Q: What does r2SCAN meta-GGA give for Zr3TlN [Pm-3m]?
A: The volume is 18.4 Å^3/atom.

Task: estimate the r²SCAN+rVV10 result for trigonal BaGaSn [P3m1, trigonal].
Answer: volume 31.4 Å^3/atom

Q: What does HSE06 hybrid DFT give for monoclinic Ga$_{12}$P$_{10}$Se$_2$S [Cm, monoclinic]?
A: The volume is 21.2 Å^3/atom.

Q: What does r2SCAN meta-GGA give for wurtz-stannite Cu$_2$MgSiS$_4$?
A: The volume is 18.6 Å^3/atom.
Experimentally, it has a volume of 18.83 Å³/atom (293 K, diffraction).

Task: estimate the r²SCAN+rVV10 result for orthorhombic ZrCl$_4$ [Fdd2, orthorhombic].
Answer: volume 25.6 Å^3/atom
When ZrCl4 (P2/c) is measured, the volume is 27.82 Å³/atom (diffraction).

Task: estimate the DFT (PBE) result for cubic La$_3$Sn [Pm$\bar{3}$m, cubic].
Answer: volume 32.1 Å^3/atom
Experimentally, it has a volume of 33.65 Å³/atom (diffraction).

Task: estimate the r2SCAN meta-GGA result for hexagonal RbHTe [P6$_3$mc, hexagonal].
Answer: volume 37.6 Å^3/atom

Task: estimate the rigid-ion Morse (force field) result for SiGeO4 [Cmmm].
Answer: volume 8.9 Å^3/atom

Q: What does DFT (PBE) give for orthorhombic Ag$_6$AlSb [Pmm2, orthorhombic] (+2% [010] uniaxial strain)?
A: The volume is 18.6 Å^3/atom.

Task: estimate the vdW-DF-cx result for trigonal Mg(BF$_4$)$_2$ [P$\bar{3}$m1, trigonal].
Answer: volume 10.9 Å^3/atom

Q: What does r²SCAN+rVV10 give for orthorhombic InIO$_4$ [Cmcm, orthorhombic]?
A: The volume is 13.3 Å^3/atom.

Task: estimate the r2SCAN meta-GGA result for tetragonal YCo$_4$B$_4$ [P4$_2$/nmc, tetragonal].
Answer: volume 9.6 Å^3/atom

Task: estimate the r2SCAN meta-GGA result for tetragonal Zn(NH$_2$)$_2$ [I$\bar{4}$2d, tetragonal].
Answer: volume 9.6 Å^3/atom
As measured, Zn(NH2)2 (I41/acd) has a volume of 8.73 Å³/atom (diffraction).

Q: What does DFT (PBE) give for rock-salt ZrC?
A: The volume is 13.0 Å^3/atom.
Measurements on it find a volume of 12.98 Å³/atom (298 K, diffraction).

Q: What does r2SCAN meta-GGA give for KCaF3 [R-3c]?
A: The volume is 16.7 Å^3/atom.

Task: estimate the PET-OMAD-S (machine-learned potential) result for rhombohedral ordered Zr$_{0.5}$Ti$_{0.5}$Ge [R$\bar{3}$m, rhombohedral].
Answer: volume 18.2 Å^3/atom